First-principles data

crystal & space group & case & experimental value & method & remark & result \\
\hline
Zr$_{2}$CO & R$\bar{3}$m, no. 166 & +1% strain applied along the [0001] axis & - & PBEsol & - & phonon-limited resistivity at 300 K 15.1 μΩ cm \\
C$_{12}$H$_{32}$N$_{2}$O$_{9}$ & C2, no. 5 & - & volume = 8.25 Å³/atom (120 K, diffraction) & SevenNet-0+D3(BJ) (machine-learned potential) & - & volume 7.7 Å³/atom \\
zinc hafnium titanium nitride Zn$_{2}$HfTiN$_{4}$ & P2/m, no. 10 & - & - & HSE06 & - & volume 10.5 Å³/atom \\
intermetallic Sr$_{3}$Ag$_{4}$In$_{7}$ & C2/m, no. 12 & - & - & r²SCAN & - & mean Bader charge (Sr) 1.37 e; mean Bader charge (Ag) -0.73 e; mean Bader charge (In) -0.17 e \\
hexagonal DyNi2Ga3 & P6/mmm, No. 191 & dilute limit of Mo doping & - & r²SCAN & it replaces Ga; 4f moments left out & heat of solution at saturation 1.08 eV; change of volume 3.7 Å³ per solute atom; solute moment 0.6 μB \\
C7H3Cl2NO4 & P-1 & - & - & r2SCAN+rVV10 & - & nearest neighbours (H–O) 1.01 Å; nearest neighbours (C–H) 1.08 Å; nearest neighbours (C–O) 1.22 Å; nearest neighbours (O–N) 1.22 Å; nearest neighbours (C–C) 1.38 Å; nearest neighbours (C–Cl) 1.72 Å \\
SrV(PO4)2 & C2/m & - & - & r2SCAN+U & without LO-TO splitting & highest zone-center phonon frequency 1184 cm-1 \\
barium iron nitride BaFeN$_{3}$ & Pmc2$_{1}$, no. 26 & - & - & r²SCAN & - & density of states within about 0.2 eV of the Fermi level 0.228 states/eV per atom \\
Ba$_{2}$(OH)$_{2}$BrCl & P3m1, no. 156 & - & - & r²SCAN & - & energy above hull 13 meV/atom; cohesive energy 4.40 eV/atom; density 3.84 g/cm³ \\
intermetallic Pd$_{6}$AuZn$_{2}$ & P4$_{2}$/mnm, no. 136 & - & - & r²SCAN & - & states at Fermi level with spin-orbit coupling 0.46 per eV per atom \\
Ir(001) bonded to RuB$_{2}$(110) & - & - & - & r2SCAN+rVV10 & - & work of separation 5.14 J/m²; work of adhesion (at most twice the metal's surface energy) 5.14 J/m²; contact angle 63 degrees; spacing 1.78 Å \\
Cr2O3 & R-3 & - & - & r2SCAN+U & - & net magnetic moment 0.00 μB/atom \\
Péligot's salt (KCrO$_{3}$Cl) & - & p-type transport & - & r2SCAN with spin–orbit coupling & The holes are so heavy that they may hop rather than move in bands, which the calculation assumes & Seebeck coefficient at 900 K (doping 1e+18 per cm³) 823 μV/K; Seebeck coefficient at 900 K (doping 1e+19 per cm³) 625 μV/K; Seebeck coefficient at 900 K (doping 1e+20 per cm³) 426 μV/K; Seebeck coefficient at 900 K (doping 1e+21 per cm³) 225 μV/K \\
strontium gallium antimonide SrGa$_{2}$Sb$_{2}$ & R$\bar{3}$m, no. 166 & - & - & r2SCAN+rVV10 & - & interband ε2 (3 eV) 17; interband ε2 (5 eV) 8.8 \\
Mg$_{3}$Zn$_{2}$Se$_{2}$Te$_{3}$ & R3m, no. 160 & - & - & HSE06 & - & theoretical band gap 1.82 eV \\
gallium aluminum antimonide GaAl$_{4}$Sb$_{5}$ & Imm2, no. 44 & Sb antisite on the Ga site & - & r2SCAN+rVV10 with HSE06 band edges & - & zero phonon line (hole capture at charge 0) 0.84 eV; relaxation energy (hole capture at charge 0) 0.07 eV; emission peak if radiative (hole capture at charge 0) 0.77 eV; emission width at 300 K (hole capture at charge 0) 0.14 eV \\
calcium palladium silicide CaPdSi & P2$_{1}$/c, no. 14 & - & - & r²SCAN & - & highest phonon energy 47 meV \\
intermetallic WAg$_{2}$Cu & I4/mmm, no. 139 & same cell size and shape as WRh$_{2}$Cu & - & HSE06 & - & theoretical band gap 0.00 eV \\
intermetallic KLi$_{4}$TlBi$_{2}$ & P4/mmm, no. 123 & - & - & r²SCAN & - & energy above hull 48 meV/atom; cohesive energy 2.21 eV/atom; density 6.00 g/cm³; formation energy with spin-orbit coupling -0.471 eV/atom \\
barium lanthanum gold telluride BaLaAuTe$_{3}$ & Pnma, no. 62 & - & - & r2SCAN+rVV10 & - & field gradient Vzz (Ba) -2.98 ×10²¹ V/m²; field gradient's asymmetry (Ba) 0.20; quadrupole coupling size (Ba) 17.0 MHz; highest NQR line (Ba) 8.57 MHz; field gradient Vzz (La) 2.27 ×10²¹ V/m²; field gradient's asymmetry (La) 0.98 \\
AgAlO2 & Pna21 & Ag vacancy, in equilibrium with the phases into which the crystal would decompose & - & r2SCAN with HSE06 band edges & further charges may be stable & formation energy with Fermi level at valence band top (charge 0) 1.04 eV; formation energy with Fermi level at valence band top (charge -1) 2.24 eV \\
intermetallic Ag$_{4}$InSn & F$\bar{4}$3m, no. 216 & - & - & r²SCAN & - & volume 20.2 Å³/atom \\
K$_{8}$H$_{3}$Br$_{4}$Cl & R$\bar{3}$m, no. 166 & - & - & HSE06 & - & theoretical band gap 4.88 eV \\
rubidium thallium niobium selenide RbTl$_{2}$NbSe$_{4}$ & I$\bar{4}$2m, no. 121 & - & - & PBEsol & - & lowest optical phonon at the zone centre (negative if imaginary) 23.84 cm⁻¹; mean electronic relative permittivity 7.051; long-wavelength refractive index (mean over directions) 2.655 \\
Ag$_{2}$InGaSe$_{2}$Te$_{2}$ & C2, no. 5 & ε$_{biax}$ = +3% in the (001) plane, all other strains zero & - & TASK & - & theoretical smallest direct gap 1.070 eV \\
monoclinic Ba2AuN2 & C2/c, No. 15 & - & - & HSE06 & - & theoretical band gap 0.00 eV \\
Ti2WRu & P4/mmm & (110) surface, 4.3 Å film & - & HSE06 & - & work function 4.16 eV \\
iron nickel sulfide FeNi$_{2}$S$_{4}$ & C2/m, no. 12 & same cell size and shape as FeNi$_{2}$Se$_{4}$ & - & PBEsol & doubtful: it relaxed to a cell whose proportions differ from the given one's by over 8% & lowest optical phonon at the zone centre (negative if imaginary) 63.95 cm⁻¹ \\
Cs$_{2}$TaAt$_{6}$ & I4/mmm, no. 139 & - & - & r2SCAN+rVV10 & - & field gradient Vzz (Cs) -1.43 ×10²¹ V/m²; field gradient's asymmetry (Cs) 0.00; quadrupole coupling size (Cs) 0.118 MHz; highest NQR line (Cs) 0.025 MHz; field gradient Vzz (Ta) 21.5 ×10²¹ V/m²; field gradient's asymmetry (Ta) 0.00 \\
NaErP4O12 & P21/c & - & - & r²SCAN & - & mean Bader charge (Na) 0.91 e; mean Bader charge (Er) 2.38 e; mean Bader charge (P) 3.88 e; mean Bader charge (O) -1.57 e \\
magnesium mercury selenide Mg$_{3}$HgSe$_{4}$ & Pmm2, no. 25 & - & - & mBEEF & - & mean electron effective mass 0.23 m_e \\
a-NiWN (atomic ratio Ni:W:N = 52:36:12) & - & - & - & r²SCAN & a learned potential made the glass & harmonic heat capacity (100 K) 0.141 J/(g K); harmonic heat capacity (150 K) 0.182 J/(g K); harmonic heat capacity (200 K) 0.204 J/(g K); harmonic heat capacity (250 K) 0.218 J/(g K); harmonic heat capacity (300 K) 0.227 J/(g K); harmonic heat capacity (400 K) 0.237 J/(g K) \\